Computed values

Ti2VAlC2 (titanium vanadium aluminum carbide) in #156, with the lattice vectors of Ti2NbAlC2 by DFT-HSE06 -> calculated bandgap 0.00 eV
HfIn3N4 in Pm-3m by DFT-PBEsol -> calculated bandgap 0.00 eV
Cs2PdS2 (cesium palladium sulfide) in #36 by GW (G₀W₀@PBE) -> calculated bandgap 2.20 eV
KAcS2 in R-3m by DFT-HSE06 -> calculated bandgap 3.77 eV
Ce3GaBr3 (cerium gallium bromide) in #221 by r²SCAN+rVV10 -> calculated bandgap 0.00 eV
BaAu2 in P6/mmm by DFT (LDA) -> calculated bandgap 0.00 eV
LiWO3 (lithium tungsten oxide) in #12 by DFT-HSE06 -> calculated bandgap 2.24 eV
VKBrCl4 in #12 by DFT-HSE06 -> calculated bandgap 2.34 eV
LiPd4In in F-43m by TM -> calculated bandgap 0.00 eV
MnFeSi in Cm by DFT-PBEsol (remark: doubtful: the gap is so narrow that the bands may be crossed or inverted) -> calculated bandgap 0.14 eV
In4NP2Sb in #115 by DFT-r2SCAN -> calculated bandgap 0.00 eV
Al3NP2 in #156, under biaxial strain of -2% in the (0001) plane by DFT-HSE06 -> calculated bandgap 0.76 eV
ZrNbC2 (zirconium niobium carbide) in #166 by DFT-PBEsol -> calculated bandgap 0.00 eV
Sc2AgZn16 in R3m by DFT-r2SCAN -> calculated bandgap 0.00 eV
Sc5BiSb4 in Immm by DFT-HSE06 -> calculated bandgap 0.00 eV
rhombohedral perovskite AlLaO3, [0001], [11-20] shear strain component = +4.5% by SCAN -> calculated bandgap 3.96 eV [experimental value: unstrained AlLaO3 (R-3c): band gap = 5.6 eV (single crystal, optical measurement)]
chalcopyrite AlCuS2 by SCAN -> calculated bandgap 2.29 eV [experimental value: band gap = 3.45 eV]
Na3InZrSiO12P2 in #9 by DFT-HSE06 -> calculated bandgap 5.78 eV
Mg2SeBr2 in #164 by RS-DDH -> calculated bandgap 4.58 eV
Li2Al2SeTe3 in C2 by TASK -> calculated bandgap 3.83 eV
hexagonal La2O3 in #164, uniaxial [1-100] strain of -1% by DFT-r2SCAN -> calculated bandgap 4.24 eV [experimental value: unstrained La2O3 (P-3m1): band gap = 5.4 eV (single crystal, optical absorption edge)]
PbHgO3 (lead mercury oxide) in #148 by DFT-HSE06 -> calculated bandgap 0.07 eV
Ba3Ti2O7 (barium titanium oxide) in #42, 7.5 GPa by DFT-HSE06 -> calculated bandgap 3.42 eV
SiSSe in #14 by SCAN -> calculated bandgap 3.10 eV
Mg-Hf-Pt-Zn compound MgHfPtZn in #216 by WC -> calculated bandgap 0.00 eV
AgSbO2 in #28 by DFT (LDA) -> calculated bandgap 1.28 eV
Sr3Mn2HfO9 (strontium manganese hafnium oxide) in #164 by DFT-HSE06 -> calculated bandgap 3.17 eV
CaInPuCl6 in P-31c by r²SCAN+rVV10 -> calculated bandgap 1.10 eV
NbLa4As2Te in #10 by HSE12 -> calculated bandgap 0.00 eV
Sc3CBi in #65 by DFT-r2SCAN -> calculated bandgap 0.00 eV
Ge2Se3 in #12 by SCAN+rVV10 -> calculated bandgap 0.00 eV [experimental value: Ge2Se3 (amorphous): optical gap = 1.8 eV]
BaLiB9O15 in #167 by HSE06+D3 -> calculated bandgap 7.48 eV